DFT results

| Formula | Symmetry | Theory | Result | measured |
|---|---|---|---|---|
| C9H9BrCuN5 | P-1 | r2SCAN+rVV10 | slope of E_g versus pressure -166 meV/GPa; theoretical volumetric deformation potential of the energy gap 2.25 eV; theoretical direct-gap volume deformation potential a_V 2.29 eV; inverse volume compressibility 13.5 GPa | - |
| Ba3As2S8 | P-3m1 | r2SCAN+rVV10 | slope of E_g versus pressure -56.4 meV/GPa; theoretical volumetric deformation potential of the energy gap 2.14 eV; theoretical direct-gap volume deformation potential a_V 2.13 eV; inverse volume compressibility 38.0 GPa | - |
| CsB7O10(OH)2 | C2/c | r2SCAN | slope of E_g versus pressure 97.8 meV/GPa; theoretical volumetric deformation potential of the energy gap -3.29 eV; theoretical direct-gap volume deformation potential a_V -3.20 eV; inverse volume compressibility 33.6 GPa | - |
| V3O2F5 | Immm | r2SCAN+U | slope of E_g versus pressure -2.4 meV/GPa; theoretical volumetric deformation potential of the energy gap 0.13 eV; theoretical direct-gap volume deformation potential a_V -0.57 eV; fractional change in magnetic moment per fractional change in volume 0.12; inverse volume compressibility 52.6 GPa | - |
| scheelite-type YVO4 | - | r2SCAN | slope of E_g versus pressure 4.3 meV/GPa; theoretical volumetric deformation potential of the energy gap -0.67 eV; theoretical direct-gap volume deformation potential a_V -0.67 eV; inverse volume compressibility 155 GPa | bulk modulus = 138 GPa (powder, high-pressure XRD); YVO4 (I41/amd): pressure slope of the gap = 18.7 meV/GPa (by optical absorption, on a single crystal) |
| CaB2TeO6 | R-3 | r2SCAN | slope of E_g versus pressure 10.7 meV/GPa; theoretical volumetric deformation potential of the energy gap -1.19 eV; theoretical direct-gap volume deformation potential a_V -1.15 eV; inverse volume compressibility 112 GPa | - |
| Mg3Sn2O7 | Cmc21 | r2SCAN | slope of E_g versus pressure 45.2 meV/GPa; theoretical volumetric deformation potential of the energy gap -7.26 eV; inverse volume compressibility 161 GPa | - |
| wolframite-type ScNbO4 | P2/c | r2SCAN | slope of E_g versus pressure 9.0 meV/GPa; theoretical volumetric deformation potential of the energy gap -1.60 eV; theoretical direct-gap volume deformation potential a_V -4.20 eV; inverse volume compressibility 177 GPa | - |